Simulation summary

monoclinic Ba1 O6 Sr3 Y2 in C2, #5 was studied in vdW-DF3-opt1, where its density of states N(E) averaged over approximately E$_F$ ± 0.4 eV equals 0.235 states/eV per atom.
Hf2Zr3Rh in R-3m was studied in MGGAC, where its density of states N(E) averaged over approximately E$_F$ ± 0.4 eV equals 1.088 states/eV per atom.
Within DFT (PBEsol), Ti at the Hf position (TiHf) (13-fold site) in tetragonal Hf4 Rh1 Zn1 in P4/mmm, #123 (on 1 of 16 sublattice sites) is found to have a density of states N(E) averaged over approximately E$_F$ ± 0.4 eV of 0.671 states/eV per atom.
Within DFT (PBEsol), Pd at the Al position (PdAl) (site 3 of 3) in orthorhombic Al6 Ru1 in Cmcm, #63 (on 1 of 24 sublattice sites) is found to have a density of states N(E) averaged over approximately E$_F$ ± 0.4 eV of 0.278 states/eV per atom.
Within rMS-RPBEl, tetragonal Fe4 P2 Sc1 in P4$_2$/mnm, #136 is found to have a density of states N(E) averaged over approximately E$_F$ ± 0.4 eV of 0.731 states/eV per atom, a spin polarization near the Fermi level of -25.43 % and a largest single-site spin moment (m$_{max}$) of 2.253 Bohr magnetons.
Within r2SCAN+rVV10, I at the S position (IS) (next to 3 W) in monoclinic Mo1 S2 Te2 W1 in P2$_1$/m, #11 (on 1 of 8 sublattice sites) is found to have a density of states N(E) averaged over approximately E$_F$ ± 0.4 eV of 0.341 states/eV per atom.
Ti2IrAl3 in P63/mmc was studied in HISS, where its density of states N(E) averaged over approximately E$_F$ ± 0.4 eV equals 0.364 states/eV per atom, its spin polarization near the Fermi level equals 21.97 % and its largest single-site spin moment (m$_{max}$) equals 1.175 Bohr magnetons.
Within TM, orthorhombic Ag6 Al6 La1 Y2 in Fmmm, #69 is found to have a density of states N(E) averaged over approximately E$_F$ ± 0.4 eV of 0.522 states/eV per atom.
Within r2SCAN+D3(BJ), orthorhombic Ga1 Mg3 in Fmmm, #69 is found to have a density of states N(E) averaged over approximately E$_F$ ± 0.4 eV of 0.362 states/eV per atom.
tetragonal As2 Au1 Cu1 Sr4 in P4/mmm, #123 (ordered P4/mmm structure with 33% unlike-atom pairs) was studied in DFT (r2SCAN) (remark: doubtful), where its density of states N(E) averaged over approximately E$_F$ ± 0.4 eV equals 0.424 states/eV per atom.
Within vdW-DF2, monoclinic Cu1 Ni1 Pd1 Ta1 in P2$_1$/m, #11 (periodic 1/1 multilayer) is found to have a density of states N(E) averaged over approximately E$_F$ ± 0.4 eV of 0.574 states/eV per atom.
face-centered cubic Ag was studied in r2SCAN+SOC (remark: doubtful), where its density of states N(E) averaged over approximately E$_F$ ± 0.4 eV equals 0.285 states/eV per atom.
Within r2SCAN+rVV10, Heusler TaCo$_2$Al is found to have a density of states N(E) averaged over approximately E$_F$ ± 0.4 eV of 0.219 states/eV per atom, a spin polarization near the Fermi level of 96.91 % and a largest single-site spin moment (m$_{max}$) of 1.169 Bohr magnetons. In the lab, it shows an ordered moment of 0.75 μB (for Co).
Within DFT (PBEsol), tetragonal Mo1 O6 V2 in P4$_2$/mnm, #136 is found to have a density of states N(E) averaged over approximately E$_F$ ± 0.4 eV of 0.597 states/eV per atom.
Within rVV10, Al at the Ge position (AlGe) in rhombohedral Ge1 Mn2 Ni3 in R-3m, #166 (on 1 of 4 sublattice sites) is found to have a density of states N(E) averaged over approximately E$_F$ ± 0.4 eV of 0.718 states/eV per atom, a spin polarization near the Fermi level of -25.29 %, a total spin magnetic moment of the cell of 33.03 Bohr magnetons and a largest single-site spin moment (m$_{max}$) of 3.524 Bohr magnetons.
Within DFT (PBEsol), CoPd2Ni9 in P4/mmm is found to have a density of states N(E) averaged over approximately E$_F$ ± 0.4 eV of 1.435 states/eV per atom, a spin polarization near the Fermi level of -63.56 % and a largest single-site spin moment (m$_{max}$) of 1.788 Bohr magnetons.